Simulation summary

## L12 CrPt$_{3}$
N12 results
density of electronic states g(E) within roughly 0.4 eV on either side of the Fermi level: 1.155 states/eV per atom
spin polarisation of the electronic states near the Fermi level: 58.51 %
highest spin moment of any atom: 2.597 Bohr magnetons
measured: ordered moment = 2.88 μB (for Cr, polarized neutron diffraction)

## Ru2Ir9Co [P4/mmm]
BLYP results
density of electronic states g(E) within roughly 0.4 eV on either side of the Fermi level: 1.048 states/eV per atom
spin polarisation of the electronic states near the Fermi level: -1.28 %
highest spin moment of any atom: 0.729 Bohr magnetons

## θ-manganese mononitride [I4/mmm]
r2SCAN results
density of electronic states g(E) within roughly 0.4 eV on either side of the Fermi level: 0.305 states/eV per atom
highest spin moment of any atom: 3.472 Bohr magnetons
measured: MnN (θ, tetragonally distorted rocksalt, I4/mmm): ordered moment = 3.3 μB (for Mn, 298 K, neutron powder diffraction)

## CoNi$_{3}$Si$_{8}$ [Pm$\bar{3}$m], [110] axis strained uniaxially by -1.5%
r2SCAN results
density of electronic states g(E) within roughly 0.4 eV on either side of the Fermi level: 0.138 states/eV per atom
energy relative to the unstrained structure: 1.809 meV per atom
uniaxial normal stress (compression negative): -3.295 GPa

## titanium monosulphide [P$\bar{6}$m2], substitutional W impurity at the Ti site ($\mathrm{W_{Ti}}$), sublattice concentration 1/18
optB88-vdW results
density of electronic states g(E) within roughly 0.4 eV on either side of the Fermi level: 0.400 states/eV per atom

## MgAg$_{2}$TeSe$_{4}$ [Imma]
LDA results
density of electronic states g(E) within roughly 0.4 eV on either side of the Fermi level: 0.358 states/eV per atom

## ordered PtSe$_{1.5}$Te$_{0.5}$ [P2/m]
r2SCAN results
density of electronic states g(E) within roughly 0.4 eV on either side of the Fermi level: 0.261 states/eV per atom

## FeCo$_{15}$Ni$_{4}$ [P4/mmm]
MS-B86bl results
density of electronic states g(E) within roughly 0.4 eV on either side of the Fermi level: 0.870 states/eV per atom
spin polarisation of the electronic states near the Fermi level: -65.59 %
highest spin moment of any atom: 2.794 Bohr magnetons